First-principles data

1. Cd3Zn2S3Te2 (space group Cm), (010) surface, 8.3 Å film: HISS surface ionization potential (IP) 6.54 eV
2. CsLiZnSe2 (space group I-4m2): GGA-PBEsol (remark: without LO-TO splitting) top zone-centre optical mode 371 1/cm
3. Hg3TeSe2 (space group Cc), valence-band holes: r2SCAN + SOC (remark: The undoped crystal's own electrons and holes change the coefficient by 10 μV/K or more up to 10¹⁹ per cm³ at 300 K, up to 10²⁰ at 600 K and up to 10²⁰ at 900 K, and the second set's often at heavier doping and lower temperature too. Those values, of which some even have their sign reversed, hang on the gap, and on giving electrons and holes the same relaxation time. r2SCAN can close a real gap. HSE06 gives these bands a gap of 0.01 eV) thermoelectric power at 900 K and a carrier density of 1e+18 cm⁻³ -42 μV/K, thermoelectric power at 900 K and a carrier density of 1e+19 cm⁻³ -16 μV/K, thermoelectric power at 900 K and a carrier density of 1e+20 cm⁻³ 152 μV/K, thermoelectric power at 900 K and a carrier density of 1e+21 cm⁻³ 97 μV/K
4. V4Fe3Ru2 (space group P-3m1): r²SCAN magnetization M 0.62 μB/atom
5. KPbCoCl5 (space group C2/c): r2SCAN+U+rVV10 shifted to the HSE06 gap refractive index in the long-wavelength limit 1.77, electronic dielectric constant 3.15, refractive index at a wavelength of 589 nm 1.81, birefringence in the long-wavelength limit 0.025, birefringence (λ = 589 nm) 0.027, Abbe number V_d 26
6. Ti2Pd2Cu3 (space group C2/m): r²SCAN reflectivity (450 nm) 51 %, reflectivity (550 nm) 50 %, reflectivity (633 nm) 51 %, reflectivity (650 nm) 51 %
7. Pnma BaI2(101) on P2/c InTaO4(010): r2SCAN+rVV10 work of separation 0.633 J/m^2, shortest nearest-neighbor distance across the interface 2.64 Å, interface dipole Δ -0.704 eV
8. HfCo2Sn (space group P4/mmm): PET-OMat-S (machine-learned potential) cell volume per atom 15.7 A^3/atom; vs lab value: HfCo2Sn (Fm-3m): volume 15.03 Å³/atom (diffraction)
9. Er3AmS6 (space group P21/m): r²SCAN enthalpy of formation -2.30 eV per atom
10. Fm-3m Pt(100) on Pmc21 AlGaN2(010) [wurtzite (10-10)]: r2SCAN+rVV10 shortest nearest-neighbor distance across the interface 2.06 Å, interface dipole Δ 0.753 eV
11. ScZrCS (space group P63mc): r²SCAN L* 69, a* (CIELAB colour) -4, b* -7, colour coordinate C* (CIELAB) 8
12. SrZn2Al (space group Pnma): r²SCAN resistivity–mean free path product along the worst axis 30.1 ×10⁻¹⁶ Ω m²
13. Cs2LiFe(CN)6 (space group Fm-3m): r²SCAN avg. Bader charge (Cs) 0.92 e, avg. Bader charge (Li) 0.92 e, avg. Bader charge (Fe) 1.21 e, avg. Bader charge (C) 0.79 e, avg. Bader charge (N) -1.45 e
14. Sr2RhCu3Ga4 (space group P-4m2): r²SCAN L* 85, a* (CIELAB colour) 3, b* 6, colour coordinate C* (CIELAB) 7
15. Ba2Cu2P2Te2O13 (space group C2/c), neutral Ba vacancy, Ba-rich: r²SCAN defect formation energy without geometry optimisation 11.08 eV, ΔM_net 2 Bohr magnetons
16. NaLiSiF6 (space group P312): HSE computed energy band gap 10.29 eV